r²SCAN gives a (001)-oriented surface of tetragonal FePt₂Zn in P4/mmm (top layer a half layer of Zn, then Pt) a surface formation energy of 1.80 J/m^2.
r²SCAN predicts that orthorhombic Ta₆Nb₅Ir in Immm has an interband part of Im ε(ω) at a photon energy of 3 eV of 17 and an interband part of Im ε(ω) at a photon energy of 5 eV of 18.
In the lab, TiO2 (P42/mnm) shows a volume of 10.41 Å³/atom (diffraction). r²SCAN gives TiO₂(B) in C2/m a volume per atom of 11.9 Å3/atom.
r2SCAN+rVV10 predicts that monoclinic NH₄HS₂O₇ in P2₁/c has a H–O nearest-neighbor distance of 1.02 Å, a N–H nearest-neighbor distance of 1.02 Å and a S–O nearest-neighbor distance of 1.42 Å.
HSE gives BaHTeI in P63mc a calculated band gap Eg of 3.31 eV.
the RPA on the spins' coupling (on r2SCAN+U's orbitals) predicts that orthorhombic KNiPO₄ in Pna2₁ (remark: too small to rank the orders) has a RPA energy difference ΔE = E(AFM) − E(FM) of -4 meV per magnetic atom.
r²SCAN predicts that monoclinic SrGaGe₃ in P2₁/m has an average Sr Bader charge of 1.38 e, an average Ga Bader charge of 0.25 e and an average Ge Bader charge of -0.54 e.
r2SCAN with HSE06 band edges predicts that the point defect O_{S} in triclinic Sc₂S₃ in P-1 (most favourable growth environment for this defect, position 2i, (x, y, z) = (0.34, 0.62, 0.12)) has a defect formation energy at the valence band maximum (q = 0) of 0.84 eV, a defect formation energy at the valence band maximum (q = -1) of 3.20 eV and a defect formation energy at the valence band maximum (q = -2) of 5.94 eV.
r2SCAN+U predicts that monoclinic LiTl₂CeBr₆ in P2₁/c has an occupation n_6s per Tl atom of 2.0, an occupied Tl 6s band center relative to the valence band maximum of -4.11 eV, an occupation n_6p per Tl atom of 0.7, an occupation n_5d per Ce atom of 1.6, an occupation n_4f per Ce atom of 1.2 and an occupied Ce 4f band center relative to the valence band maximum of -0.14 eV.
Experiment gives unstrained Ru2Ge3 (high-temperature, P-4c2) a band gap of 0.34 eV (thermal gap). r²SCAN gives high-temperature Ru₂Ge₃ (+1.5% biaxial strain parallel to (001)) a calculated band gap Eg of 0.34 eV.
r²SCAN gives a (102)-oriented surface of tetragonal Zr₄CuP in P4/mcc a surface formation energy of 1.92 J/m^2.
r²SCAN gives YScSe2 in R3m a Re(ε) at 633 nm of -5.3 and an imaginary permittivity ε″ at 633 nm of 6.5.
r2SCAN+rVV10 shifted to the HSE06 gap gives rhombohedral PuHCl in R-3m a calculated absorption edge offset above Eg of 0.50 eV, a photon energy at which the direct absorption coefficient reaches 10 μm⁻¹ of 1.61 eV, a direct-transition absorption coefficient α(589 nm) of 32 per μm and a theoretical maximum power conversion efficiency of a 0.5 μm thick solar cell from direct absorption of 18.6 %.
r²SCAN predicts that TaNiPtZn in F-43m has a volume per atom of 14.4 Å3/atom.
r²SCAN gives rhombohedral K₇SrLu₂B₁₅O₃₀ in R32 a splitting of the top two valence bands of 0.00 eV.
r2SCAN with HSE06 band edges gives the point defect Sr_{Ag} in tetragonal Ag₂BeSnS₄ in I-4 (site 2a: 0 0 0) (remark: further charges may be stable) a transition level (-/+) above Ev of 1.81 eV and a transition level (-/+) below Ec of 0.27 eV.
r²SCAN predicts that orthorhombic Hf₃Co₆B₃Si₂Ge in Fmm2 (-0.75% biaxial strain parallel to (001)) has a density of states within about 0.4 eV of the Fermi energy of 0.433 states/eV per atom, a ΔE vs. the undeformed cell of 1.668 meV per atom and an average in-plane stress (tensile positive) of -3.131 GPa.
r2SCAN with spin–orbit coupling predicts that orthorhombic Fe₅Rh₆Zn in Immm has a MAE per unit volume of 0.15 MJ/m³, an E_MAE of 0.030 meV per magnetic atom, a μ₀H_K of 0.23 T, a hardness parameter κ of 0.27, a theoretical (BH)_max of 260 kJ/m³ and a spin contribution to the magnetization of 1.63 T.
r²SCAN gives tetragonal Mg₃Zr in P4/nmm (remark: elastically unstable) a crystallographic density Dx of 2.99 g/cm^3.
Experiment gives BaGa4Se7 (Pc) a band gap of 2.64 eV. G0W0 with the Wannier-Mott model (from r2SCAN) predicts that BaGa4Se7 in Pc (remark: with the binding by the Wannier-Mott model) has a calculated G0W0+BSE optical gap of 2.98 eV and an energy of the lowest-lying direct excitonic state at the G₀W₀+BSE level of 2.98 eV.
r²SCAN gives hexagonal La₃Pt₂ZnIn₃ in P-62m a plasma energy ħω_p of 2.92 eV, a r.m.s. Fermi speed of 4.46 ×10⁵ m/s, a figure of merit ρ0λ of 28.7 ×10⁻¹⁶ Ω m², an ωp,min of 2.19 eV, a maximum plasma frequency of 3.99 eV and a resistivity × MFP along the best axis of 17.0 ×10⁻¹⁶ Ω m².
r2SCAN+rVV10 predicts that monoclinic C₇H₁₂O₁₀SZn in Cc has an average Bader volume per Zn atom of 8.8 Å³, an average Bader volume per H atom of 2.9 Å³, an average Bader volume per C atom of 9.1 Å³, an average Bader volume per O atom of 17.0 Å³ and an average Bader volume per S atom of 5.2 Å³.
r2SCAN+rVV10 gives 121Sb Mössbauer spectroscopy of triclinic Hg₃Sb₂At₂ in P-1 a Sb IS vs. InSb of -2.20 mm/s, a Sb Mössbauer quadrupole coupling constant e²qQ of 7.82 mm/s, an electric field gradient Vzz at Sb of -17.8 ×10²¹ V/m² and a Sb quadrupolar asymmetry parameter ηQ of 0.74.
DFT-LDA predicts that monoclinic Ba₂LuGaAu₂Te₆ in C2/m (remark: doubtful: it includes the strain energy of another functional's geometry) has a heat of formation of -0.90 eV per atom.
r2SCAN+rVV10 gives ScGe₂(010) [Cmcm]/Ba₃V₂O₈(01-12) [R-3m] (remark: this method failed a lab check: work of separation) an ideal work of separation (W_sep) of 1.01 J/m^2.
HSE predicts that monoclinic FrBrCl in C2/m has a volume per atom of 46.2 Å3/atom.
r2SCAN+rVV10 gives the (20-1) surface of Sn4Se3S2 in C2/m (ending in Se over Sn) a surface relaxation Δz of the outer Se atoms (relative to the slab center, outward positive) of -0.23 Å.
WC gives B2 TiPt in Pm-3m (remark: doubtful: it includes the strain energy of another functional's geometry) an energy per atom referenced to the Pmma structure of 157.8 meV per atom.
r²SCAN predicts that orthorhombic HfAs₂ in Pnnm has a heat of formation of -0.81 eV per atom.
r²SCAN gives tetragonal ScPt₅Ga in P4/mmm a reflectivity for light of wavelength 450 nm of 65 %, a reflectivity for light of wavelength 550 nm of 57 %, a reflectivity for light of wavelength 633 nm of 57 % and a reflectivity for light of wavelength 650 nm of 57 %.
r2SCAN+rVV10 predicts that rhombohedral Ba₃GdLuS₆ in R-3c has an occupation n_4f per Lu atom of 14, an occupied Lu 4f band center relative to the valence band maximum of -3.25 eV, an occupation n_3p per S atom of 5.1 and an occupied S 3p band center relative to the valence band maximum of -1.46 eV.
r²SCAN gives Sr2Cu2TeSF2 in P4mm a static dielectric constant κ of 12.6.